Calculated properties

Within r2SCAN with HSE06 band edges, magnesium on the copper site (Mg<sub>Cu</sub>) in Cu<sub>2</sub>ZnSnSe<sub>3</sub>S (P1) (Wyck. 1a, frac. coords. 0 0 0, most defect-favoring growth limit) is found to have a formation energy with Fermi level at valence band top (charge +1) of 0.06 eV and a formation energy with Fermi level at valence band top (charge 0) of 0.95 eV.
Within r2SCAN+DMFT at 600 K with a fixed double counting, Pd<sub>9</sub>Pb (P4/mmm) (double counting: fixed, bands: r2scan, kelvin: 600) is found to have a magnetic ions' share of the states at the poorer edge of the gap by DMFT, taken as 0 if there is no gap or a wide band sets it of 0.00 %.
Within optB86b-vdW, SrZnInGa<sub>2</sub> (Imm2) (remark: doubtful: it includes the strain energy of another functional's geometry) is found to have a formation energy of -0.4 eV per atom.
Within HSE06, Ba<sub>6</sub>IrS<sub>2</sub>Br<sub>3</sub> (C2/m) is found to have a computed gap of one spin of 2.74 eV.
In the lab, unstrained LaCuO2 (R-3m) shows a volume of 18.10 Å³/atom (diffraction). Within TM, LaCuO<sub>2</sub> (P6<sub>3</sub>/mmc) (+0.5% equibiaxial strain in (0001)) is found to have a volume of 18 Å³ per atom.
Within PET-OMat-S (machine-learned potential), Sc<sub>2</sub>Pt<sub>3</sub>Zn (P-3m1) is found to have an elastic constant C11 of 159.4 GPa, an elastic constant C12 of 130.0 GPa, an elastic constant C13 of 95.75 GPa, an elastic constant C33 of 211.7 GPa and an elastic constant C44 of -26.25 GPa.
NH<sub>4</sub>Sn(HPO<sub>4</sub>)F (Pnma) was studied in r2SCAN+rVV10 (remark: has imaginary modes), where its most imaginary phonon frequency equals -121 cm-1, its highest phonon frequency equals 3438 cm-1 and its highest longitudinal phonon frequency at gamma equals 3438 cm-1.
Within HSE06 + SOC, InSbTe<sub>3</sub> (R3m) is found to have a undoped carriers of each sign (300 K) of 1.1e+18 per cm³, a undoped carriers of each sign (600 K) of 1e+19 per cm³ and a undoped carriers of each sign (900 K) of 3.2e+19 per cm³.
Within HSE06+D3(BJ), alpha-Bi<sub>2</sub>SeO<sub>5</sub> (Aem2) (strained +1.8% in shear between [001] and [100]) is found to have a computed band gap of 4.1 eV.
In2AlP2As (P3m1) (-0.5% biaxial strain in the (0001) plane) was studied in HSE06, where its computed smallest direct gap equals 1.844 eV.
Within rev-vdW-DF2, gold on the indium site (Au<sub>In</sub>) in β-W-type Nb<sub>3</sub>In (with 12.5% gold) is found to have a density of states within about 0.4 eV of the Fermi level of 1.259 states/eV per atom.
Within r2SCAN, Zr2TaRu3 (Cmmm) is found to have an electrons per atom (filled shells, Zr 4d) of 2.9, a band centre from the Fermi level (filled shells, Zr 4d) of -3.34 eV, an electrons per atom (filled shells, Ta 5d) of 3.7, a band centre from the Fermi level (filled shells, Ta 5d) of -3.60 eV, an electrons per atom (filled shells, Ru 4d) of 7.3 and a band centre from the Fermi level (filled shells, Ru 4d) of -3.31 eV.